Formula & Symmetry & System & experiment & Functional & Remark & Result \\
\hline
Cu2Al3:Pd,Ga (2 Pd_Cu per 8 Cu sites, 2 Ga_Al per 12 Al sites) & - & - & - & r²SCAN & - & volume change relative to the constituent elements 0.791 %; heat of formation -0.335 eV/atom; energy relative to the lowest-energy decomposition products 0.010 eV/atom \\
C14H14MnN2O5S2 & C2/c, #15 & - & - & r2SCAN+rVV10 & - & vibrational entropy at 50 K 53 J/(mol K); vibrational entropy at 100 K 144 J/(mol K); vibrational entropy at 200 K 304 J/(mol K); vibrational entropy at 298 K 437 J/(mol K); vibrational entropy at 600 K 790 J/(mol K); vibrational entropy at 1000 K 1144 J/(mol K) \\
Ho5PdBi2 & Pnma, #62 & - & - & r2SCAN+rVV10 & - & energy above the hull (EAH) 0.0 meV atom⁻¹; density of states at the Fermi level 0.54 per eV per atom; band-structure Sommerfeld coefficient γ_band 10.16 mJ/(mol K²); density 10.34 g/cc; total magnetic moment μ_tot excluding 4f electrons 1.01 μB per formula unit; formation energy with SOC -0.809 eV per atom \\
Ag3Zn7Al & P3m1 & - & - & r²SCAN & - & energy above the hull (EAH) 84 meV atom⁻¹; E_coh per atom 2.00 eV per atom; density of states at the Fermi level 0.26 per eV per atom; band-structure Sommerfeld coefficient γ_band 6.8 mJ/(mol K²); density 7.63 g/cc \\
ordered In0.4Ga0.2Al0.4P & I-4m2, #119 & - & - & PET-OMAD-S (machine-learned potential) & - & frequency of the lowest Γ-point optical mode (negative values denote imaginary frequencies) 54.49 1/cm; isotropically averaged linear thermal expansion coefficient (TEC) at 300 K 3.045 ppm/K; Grüneisen γ(300 K) 0.417; molar heat capacity at constant pressure and 300 K 43.66 J/(mol K); standard entropy at 298.15 K 56.20 J/(mol K) \\
Ba2GaZrTe5 & Cmc21, #36 & - & - & r2SCAN+rVV10 & - & energy above the hull (EAH) 62 meV atom⁻¹; E_coh per atom 4.21 eV per atom; density of states at the Fermi level 0.32 per eV per atom; band-structure Sommerfeld coefficient γ_band 6.75 mJ/(mol K²); density 5.79 g/cc; formation energy with SOC -1.316 eV per atom \\
GeO2 & Pna21 & - & GeO2 (amorphous): linear thermal expansion coefficient = 6.9 10⁻⁶/K (298 K), Grüneisen parameter = 0.2 (293 K); GeO2 (crII, P42/mnm): standard entropy = 39.71 J/(mol K) (298.15 K); GeO2 (hexagonal, P3121): heat capacity = 52.1 J/(mol K) & PET-OMAD-S (machine-learned potential) & - & frequency of the lowest Γ-point optical mode (negative values denote imaginary frequencies) 85.17 1/cm; isotropically averaged linear thermal expansion coefficient (TEC) at 300 K 2.967 ppm/K; Grüneisen γ(300 K) 0.096; molar heat capacity at constant pressure and 300 K 53.49 J/(mol K); standard entropy at 298.15 K 60.72 J/(mol K) \\
NbCoZn2 & F-43m, #216 & - & - & r²SCAN & - & energy above the hull (EAH) 130 meV atom⁻¹; E_coh per atom 3.59 eV per atom; density of states at the Fermi level 0.10 per eV per atom; band-structure Sommerfeld coefficient γ_band 0.88 mJ/(mol K²); density 8.60 g/cc \\
TbNiBC & P4/nmm, #129 & - & - & r²SCAN & - & energy above the hull (EAH) 0.0 meV atom⁻¹; density of states at the Fermi level 0.17 per eV per atom; band-structure Sommerfeld coefficient γ_band 1.60 mJ/(mol K²); density 8.24 g/cc \\
AuGaSe2 & I-42m, #121 & - & - & r2SCAN+rVV10 & - & CV at 50 K 42.0 J/(mol K); CV at 100 K 70.8 J/(mol K); CV at 200 K 90.0 J/(mol K); CV at 298 K 95.2 J/(mol K); CV at 600 K 98.4 J/(mol K); CV at 1000 K 99.2 J/(mol K) \\
Ba4PI2Br & P2/m, #10 & - & - & r2SCAN+rVV10 & - & energy above the hull (EAH) 16 meV atom⁻¹; E_coh per atom 3.84 eV per atom; density of states at the Fermi level 0.42 per eV per atom; band-structure Sommerfeld coefficient γ_band 7.92 mJ/(mol K²); density 4.91 g/cc; formation energy with SOC -1.730 eV per atom \\
HfTa3V8 & P3m1, #156 & - & - & r²SCAN & - & energy above the hull (EAH) 16 meV atom⁻¹; E_coh per atom 5.72 eV per atom; density of states at the Fermi level 1.19 per eV per atom; band-structure Sommerfeld coefficient γ_band 33.6 mJ/(mol K²); density 10.29 g/cc; formation energy with SOC -0.092 eV per atom \\
YGaSi & Imma, #74 & - & - & r²SCAN & - & CV at 50 K 19.2 J/(mol K); CV at 100 K 42.9 J/(mol K); CV at 200 K 62.1 J/(mol K); CV at 298 K 68.4 J/(mol K); CV at 600 K 73.2 J/(mol K); CV at 1000 K 74.1 J/(mol K) \\
Sc2IrPtIn4 & Amm2 & - & - & r²SCAN & - & energy above the hull (EAH) 38 meV atom⁻¹; E_coh per atom 4.48 eV per atom; density of states at the Fermi level 0.43 per eV per atom; band-structure Sommerfeld coefficient γ_band 8.08 mJ/(mol K²); density 9.46 g/cc; formation energy with SOC -0.662 eV per atom \\
LaYIr2Ga4 & Amm2 & - & - & r²SCAN & - & energy above the hull (EAH) 63 meV atom⁻¹; E_coh per atom 5.00 eV per atom; density of states at the Fermi level 0.65 per eV per atom; band-structure Sommerfeld coefficient γ_band 12.16 mJ/(mol K²); density 9.56 g/cc; formation energy with SOC -0.787 eV per atom \\
α″-Cd3As2 & - & - & density = 6.25 g/cm³ (D5_9) & r2SCAN+rVV10 & - & energy above the hull (EAH) 0.0 meV atom⁻¹; E_coh per atom 2.17 eV per atom; density of states at the Fermi level 0.003 per eV per atom; band-structure Sommerfeld coefficient γ_band 0.040 mJ/(mol K²); density 6.33 g/cc \\
Li2ZnGeO4 & Pmn21, #31 & - & - & r²SCAN & - & CV at 50 K 16.0 J/(mol K); CV at 100 K 48.0 J/(mol K); CV at 200 K 108.0 J/(mol K); CV at 298 K 143.2 J/(mol K); CV at 600 K 181.6 J/(mol K); CV at 1000 K 192.8 J/(mol K) \\
Zr2Cr3Ru & Cmcm, #63 & - & - & r²SCAN & - & energy above the hull (EAH) 145 meV atom⁻¹; E_coh per atom 4.78 eV per atom; density of states at the Fermi level 0.63 per eV per atom; band-structure Sommerfeld coefficient γ_band 9.00 mJ/(mol K²); density 7.46 g/cc \\
Ti2Ir2Co2ZnGa & P-4m2, #115 & - & - & PBEsol+DMFT & - & electronic specific heat coefficient Cel/T 29.368 mJ/(mol K²) \\
ScNb4S8 & P63/mmc, #194 & - & - & r²SCAN & - & energy above the hull (EAH) 0.0 meV atom⁻¹; E_coh per atom 5.63 eV per atom; density of states at the Fermi level 0.37 per eV per atom; band-structure Sommerfeld coefficient γ_band 11.4 mJ/(mol K²); density 4.44 g/cc \\
TaFeSi & Pnma, #62 & - & - & r²SCAN & - & vibrational entropy at 50 K 5.1 J/(mol K); vibrational entropy at 100 K 21.6 J/(mol K); vibrational entropy at 200 K 53.7 J/(mol K); vibrational entropy at 298 K 78.3 J/(mol K); vibrational entropy at 600 K 126.9 J/(mol K); vibrational entropy at 1000 K 164.4 J/(mol K) \\
CuC2NH2Br & P-1, #2 & - & - & r2SCAN+rVV10 & - & CV at 50 K 34.3 J/(mol K); CV at 100 K 57.4 J/(mol K); CV at 200 K 77.0 J/(mol K); CV at 298 K 91.0 J/(mol K); CV at 600 K 125.3 J/(mol K); CV at 1000 K 146.3 J/(mol K) \\
DyRh4B4 & P42/nmc, #137 & - & - & r²SCAN & - & energy above the hull (EAH) 16 meV atom⁻¹; density of states at the Fermi level 0.47 per eV per atom; band-structure Sommerfeld coefficient γ_band 9.99 mJ/(mol K²); density 9.84 g/cc \\
Mg3NSb & Pm-3m & - & - & PBEsol & - & frequency of the lowest Γ-point optical mode (negative values denote imaginary frequencies) 153.8 1/cm; isotropically averaged linear thermal expansion coefficient (TEC) at 300 K 13.66 ppm/K; Grüneisen γ(300 K) 1.559; molar heat capacity at constant pressure and 300 K 110.40 J/(mol K); standard entropy at 298.15 K 124.90 J/(mol K) \\
FeSbO2F2 & C2/c, #15 & - & - & r2SCAN+U & - & vibrational entropy at 50 K 9.0 J/(mol K); vibrational entropy at 100 K 33.6 J/(mol K); vibrational entropy at 200 K 87.6 J/(mol K); vibrational entropy at 298 K 132.6 J/(mol K); vibrational entropy at 600 K 225.6 J/(mol K); vibrational entropy at 1000 K 299.4 J/(mol K) \\
TlCl & Cmcm, #63 & - & TlCl (cubic, Pm-3m): heat capacity = 52.72 J/(mol K) (single crystal) & r2SCAN+rVV10 & - & CV at 50 K 32.8 J/(mol K); CV at 100 K 44.0 J/(mol K); CV at 200 K 48.2 J/(mol K); CV at 298 K 49.2 J/(mol K); CV at 600 K 49.6 J/(mol K); CV at 1000 K 49.8 J/(mol K) \\
Zr4Pt2N & Fd-3m, #227 & - & - & r²SCAN & - & energy above the hull (EAH) 1 meV atom⁻¹; E_coh per atom 6.87 eV per atom; density of states at the Fermi level 0.20 per eV per atom; band-structure Sommerfeld coefficient γ_band 3.22 mJ/(mol K²); density 10.43 g/cc; formation energy with SOC -1.315 eV per atom \\
CoTiW2S6 & Pmmn, #59 & - & - & PET-OMat, harmonic, at constant volume, on a structure that the potential relaxed and DFT didn't & - & constant-volume heat capacity CV at 298 K (MLIP, harmonic approximation) 216 J/(mol K) \\
RhBr3 & C2/m & - & - & r2SCAN+rVV10 & - & CV at 50 K 34.0 J/(mol K); CV at 100 K 66.8 J/(mol K); CV at 200 K 88.8 J/(mol K); CV at 298 K 94.4 J/(mol K); CV at 600 K 98.4 J/(mol K); CV at 1000 K 99.2 J/(mol K) \\
AlPSe2S2 & C2, #5 & - & - & r2SCAN+rVV10, harmonic, at constant volume & relaxed again to a c axis 19% shorter than its try's & lattice specific heat at 298 K in the harmonic approximation (r2SCAN) 128.4 J/(mol K) \\
(100)-oriented Ti5In2Bi surface & I4/mmm, #139 & 6.3 Å thin film & - & PBEsol+DMFT & - & electronic specific heat coefficient Cel/T 35.888 mJ/(mol K²) \\
ScPdGe & P-6m2 & - & ScPdGe (P-62m): Sommerfeld coefficient = 6.39 mJ/(mol K²) (from 1 to 5 K, from the heat capacity, on a polycrystal) & r²SCAN & - & energy above the hull (EAH) 48 meV atom⁻¹; E_coh per atom 4.93 eV per atom; density of states at the Fermi level 0.44 per eV per atom; band-structure Sommerfeld coefficient γ_band 3.12 mJ/(mol K²); density 7.18 g/cc \\